{"formula": "Y2TlAg", "sg": "#225", "xc": "DFT-LDA", "formation energy [eV/atom]": -0.46}
{"formula": "ScAuSi", "sg": "#187", "xc": "r2SCAN meta-GGA", "formation energy [eV/atom]": -0.80}
{"formula": "NbPt5P", "sg": "#123", "xc": "DFT (PBEsol)", "formation energy [eV/atom]": -0.54}
{"formula": "NiRuSe4", "sg": "P21/c", "xc": "r2SCAN meta-GGA", "formation energy [eV/atom]": -0.41}
{"formula": "Zr6MnTe2", "sg": "#189", "xc": "DFT-LDA", "formation energy [eV/atom]": -0.57}
{"formula": "Zn2PtO4", "sg": "#74", "xc": "DFT (PBE)", "formation energy [eV/atom]": -1.02}
{"formula": "ThFeCoAs2", "sg": "#129", "xc": "r2SCAN meta-GGA", "formation energy [eV/atom]": -0.67}
{"formula": "Hg2SCN", "sg": "#12", "xc": "r2SCAN+D4", "formation energy [eV/atom]": 0.21}
{"formula": "PdPtCuGa", "sg": "P4/nmm", "xc": "r2SCAN meta-GGA", "formation energy [eV/atom]": -0.51}
{"formula": "alpha-anhydrous magnesium chloride", "experiment": "formation enthalpy -641 kJ/mol (trigonal)", "xc": "optB86b-vdW", "formation energy [eV/atom]": -2.10}
{"formula": "NaLu3CO3", "sg": "#221", "xc": "r2SCAN meta-GGA", "formation energy [eV/atom]": -2.54}
{"formula": "Yb3Si5", "sg": "P-62m", "experiment": "formation enthalpy -330 kJ/mol (298 K, Knudsen effusion mass spectrometry and weight loss)", "xc": "r2SCAN meta-GGA", "formation energy [eV/atom]": -0.59}
{"formula": "RbZn4As3", "sg": "#123", "xc": "DFT (PBE)", "formation energy [eV/atom]": -0.30}
{"formula": "Tl2PbZrS4", "sg": "#15", "xc": "r2SCAN+rVV10", "formation energy [eV/atom]": -1.06}
{"formula": "NaLaCo4B4", "sg": "#123", "xc": "r2SCAN meta-GGA", "formation energy [eV/atom]": -0.21}
{"formula": "VMo2S4", "sg": "#12", "xc": "r2SCAN meta-GGA", "formation energy [eV/atom]": -0.98}
{"formula": "caesium hexafluorophosphate", "sg": "#205", "experiment": "CsPF6 (Fm-3m): formation enthalpy -2379 kJ/mol (298 K)", "xc": "r2SCAN0", "formation energy [eV/atom]": -3.15}
{"formula": "LaNbS4", "sg": "#15", "xc": "r2SCAN meta-GGA", "formation energy [eV/atom]": -1.62}
{"formula": "tricesium antimonide", "sg": "#176", "xc": "DFT (PBE)", "formation energy [eV/atom]": -0.37}
{"formula": "Gd4Cu5Zn3", "sg": "Pm", "xc": "DFT (PBE)", "formation energy [eV/atom]": -0.31}
{"formula": "MgZn2-type CaAl2", "experiment": "CaAl2 (Fd-3m): formation enthalpy -100 kJ/mol", "xc": "r2SCAN meta-GGA", "formation energy [eV/atom]": -0.35}
{"formula": "Cs2TlYI6", "sg": "#225", "xc": "HSEsol", "formation energy [eV/atom]": -1.45}
{"formula": "antifluorite dirhodium phosphide", "xc": "DFT (PBE)", "formation energy [eV/atom]": -0.75}
{"formula": "Ag3NbS4", "sg": "#215", "xc": "r2SCAN meta-GGA", "formation energy [eV/atom]": -0.56}